Calculated properties

We ran DFT-r2SCAN on PdRa<sub>2</sub> in Pa-3 and found that its magnetic moment is 0.0 μB per atom.

We ran DFT-PBE on rock-salt PbTe in Fm-3m and found that its bulk modulus B is 39 GPa. In experiments on it, the bulk modulus is 39.8 GPa.

When wurtzite ZnSe in P63mc (at 1 GPa) is calculated with DFT-PBEsol, the harmonic mean of the directional hole effective masses is 0.263 m_e. In the lab, ZnSe (phase not stated) at ambient pressure shows a hole mass of 0.6 m_e (300 K, zincblende and wurtzite not distinguished).

We ran r2SCAN+U+rVV10 on MnH3P2O8 in P-1 and found that its ΔE vs. competing phases is 61 meV atom⁻¹.

We ran SCAN on cubic perovskite TiPbO<sub>3</sub> (optimization started from an orthorhombic Pmmm cell) and found that its calculated band gap is 2.0 eV.

When LuScNi2 in Pmmn is calculated with DFT-r2SCAN, the magnetic moment is 0.0 μB per atom.

When TiCuRbTe<sub>3</sub> in P2<sub>1</sub>/m is calculated with r2SCAN+rVV10, the enthalpy of formation is -0.8 eV atom⁻¹.

We ran DFT-r2SCAN on Ba<sub>3</sub>AsI<sub>3</sub> in Pmmm and found that its calculated band gap is 1.4 eV.

When LiAsF<sub>6</sub> in R-3 (applied [11-20]–[1-100] shear of +2.25%) is calculated with DFT-PBEsol, the low-frequency dielectric constant is 6.

When SnGeS2 in Pmn21 is calculated with r2SCAN+rVV10, the calculated band gap is 1.1 eV.

When CrWB<sub>4</sub> in P6/mmm is calculated with DFT-r2SCAN, the ρ is 9.25 g/cm3, the E<sub>coh</sub> per atom is 6.30 eV atom⁻¹ and the electronic density of states at the Fermi level N(E<sub>F</sub>) is 0.24 per eV per atom.

When PtZrGe in F-43m is calculated with SevenNet-l3i5 (machine-learned potential), the bulk modulus B is 147 GPa.

We ran DFT-PBE on omega-phase Ti and found that its frequency of the lowest Γ-point optical mode (negative values denote imaginary frequencies) is 136.8 cm-1.

We ran DFT-r2SCAN on Ti<sub>2</sub>BaO<sub>5</sub> in Cmm2 and found that its ρ is 5.22 g/cm3 and its E<sub>coh</sub> per atom is 6.52 eV atom⁻¹. Experiment gives Ti2BaO5 (monoclinic, C2) a density of 5.2 g/cm³ (single crystal).

When Zn<sub>3</sub>YCsSe<sub>5</sub> in R3m is calculated with r2SCAN+rVV10, the enthalpy of formation is -1.3 eV atom⁻¹.

When VBiO<sub>4</sub> in Cc (without spin polarization) is calculated with r2SCAN+D3, the V/N is 12 A^3/atom. When VBiO4 (Pbcn) is measured, the volume is 13.44 Å³/atom (diffraction).